Simulation summary

formula; symmetry; system; expt.; theory; remark; result
GaPd2Se; P2_1/m; NSP calculation; -; r²SCAN; -; calculated E_gap 0.00 eV
Pb5Sn3Rh4; P-43m; ε_[110] = +1.2%, uniaxial; -; AM05; -; V/N 22.6 Å^3/atom
UNd3O6Cl3; P6_3/m; -; -; r2SCAN+rVV10; -; "G-modulus 50 GPa; elastic modulus 128 GPa"
Sn2Co2Ca; I4/mmm; -; -; HSE; -; formation enthalpy 0.05 eV/atom
SnInCa2; P4/mmm; -; -; r²SCAN; -; "ħω_p (intraband, unscreened) 4.61 eV; lowest bare plasma energy over all polarisations 3.60 eV; lowest volume plasmon energy Ep 11.74 eV; −Re(ε)/Im(ε) at a wavelength of 633 nm 0.78; opaque-surface solar absorptance α_sol 38 %; luminous transmittance of a 10 nm thick film 39 %"
Ba3Cu2RuO9; P-3m1; -; -; r²SCAN; -; "saturation magnetic polarisation Js 0.11 T; spin polarization at the Fermi level 86 %"
Fd-3m Si(111) on C2/c MgGeO3(11-1); -; -; -; r2SCAN+rVV10; -; shortest interatomic distance across the interface 1.72 Å
Sc2GeSe4; Fd-3m; -; -; HSE; doubtful; electron band mass 0.47 m₀
PtCuAuZn; Pmmm; -; -; r²SCAN; -; Fermi-level density of states 0.19 per eV per atom
MoAg2TlCl6; R-3; -; -; r2SCAN+U+rVV10; -; "calculated minimum direct energy gap 3.16 eV; calculated SOC-corrected band gap 2.98 eV"
AlHf4As; I422; -; -; r²SCAN; -; "G-modulus 89.2 GPa; elastic modulus 219 GPa; Poisson's ratio 0.23; density 11.6 g/cm³; bulk modulus −V(∂P/∂V) 135 GPa; universal elastic anisotropy index 0.13"
GaMo2; I4/mmm; -; -; r²SCAN; -; "interband contribution to ε2 at 3 eV 26; interband contribution to ε2 at 5 eV 15"
Pd6La2P; R-3m; -; -; r²SCAN; -; V/N 18.5 Å^3/atom
Ga2TeS2; I41md; interstitial H; -; r2SCAN+rVV10 with HSE06 band edges; -; "trap level Et − Ev (+1/-1) 1.81 eV; trap depth Ec − Et (+1/-1) 1.21 eV"
Mo2Cr4Al3C3; C2/c; -; -; r²SCAN; -; "occupation n_4d per Mo atom 5.2; band center ε_4d − EF of occupied Mo states -3.53 eV; occupation n_3d per Cr atom 5.1; band center ε_3d − EF of occupied Cr states -2.68 eV; occupation n_3p per Al atom 2.2; band center ε_3p − EF of occupied Al states -3.88 eV"
PtTe2; P63mc; -; PtTe2 (P-3m1): volume 24.43 Å³/atom (diffraction); r2SCAN+rVV10; -; V/N 26.4 Å^3/atom